Au<sub>8</sub>SnSb<sub>2</sub> in P-1, No. 2 was studied in r2SCAN, where its energy of formation equals 0.04 eV/atom.

PdPt<sub>6</sub>Ge in Fmmm, No. 69 was studied in r2SCAN, where its electrons per atom (filled shells, Pd 4d) equals 9.2, its band centre from the Fermi level (filled shells, Pd 4d) equals -3.09 eV, its electrons per atom (filled shells, Pt 5d) equals 9.0, its band centre from the Fermi level (filled shells, Pt 5d) equals -3.29 eV, its electrons per atom (filled shells, Ge 4s) equals 1.5 and its band centre from the Fermi level (filled shells, Ge 4s) equals -9.21 eV.

a-Al<sub>0.65</sub>Ca<sub>0.19</sub>Si<sub>0.16</sub>O<sub>x</sub>N<sub>y</sub> (N/(N+O) = 0.38) was studied in r²SCAN+rVV10 (remark: a learned potential made the glass), where its Cahill-Pohl minimum thermal conductivity at 300 K equals 1.4 W/(m K), its Cahill-Pohl minimum thermal conductivity at high temperature equals 1.8 W/(m K), its longitudinal speed of sound equals 7.92 km/s and its transverse speed of sound equals 4.42 km/s.

Sc<sub>2</sub>Rh<sub>5</sub>GeB<sub>2</sub> in P4/mbm, No. 127 was studied in HSE06 with spin–orbit coupling, where its undoped Seebeck coefficient (300 K) equals -11 μV/K, its undoped Seebeck coefficient (600 K) equals -21 μV/K and its undoped Seebeck coefficient (900 K) equals -28 μV/K.

Within r²SCAN+rVV10, PdF5 in C2/c is found to have a bulk modulus of 29 GPa.

Cu<sub>3</sub>VTeS<sub>3</sub> in R3m, No. 160 (at 300 K) was studied in r2SCAN, where its frequency below which heat is carried in 100 nm grains (50%) equals 51 cm-1 and its frequency below which heat is carried in 100 nm grains (90%) equals 78 cm-1.

PbTi(PO4)2 in C2/c was studied in r2SCAN, where its hole mass (at 10° from the normal to the ab plane) equals 2.3 m_e, its hole mass (along b) equals 4.3 m_e and its hole mass (at 10° from a) equals 7.1 m_e.

Within r2SCAN, ZrNiGe half-Heusler (at 300 K) is found to have a cubic forces at classical thermal displacements percent of harmonic of 12, a four phonon percent of heat carrying phonons scattering of 6 and a tunnelling percent of conductivity of 0.00.

Within GW (G₀W₀@r²SCAN), BiS<sub>2</sub> in C2/m, No. 12 is found to have a theoretical least direct gap of 1.96 eV, a quasiparticle weight at valence top of 0.75, a quasiparticle weight at conduction bottom of 0.79, a theoretical band gap with spin-orbit coupling of 1.26 eV and a theoretical least direct gap with spin-orbit coupling of 1.33 eV. In experiments on BiS2 (C2/m), the band gap is 1.1 eV (monoclinic high-pressure phase, powder, UV-Vis-NIR spectroscopy).

Within optB86b-vdW, TaF<sub>4</sub> in Fmmm, No. 69 is found to have a theoretical band gap of 0.00 eV.

Within PBEsol, LuCo in Cmcm (remark: doubtful: the average over energy may be far from the value at the Fermi level itself, and can even change the other way) is found to have a density of states within about 0.2 eV of the Fermi level of 0.899 states/eV per atom.

Within HSE06 with spin–orbit coupling, hole-type charge carriers in CaGe(PO<sub>4</sub>)<sub>2</sub> in C2/c, No. 15 is found to have a highest power factor over relaxation time (with a coefficient of at least 100 microvolt per K, 300 K) of 8.2 ×10¹⁰ W/(m K² s).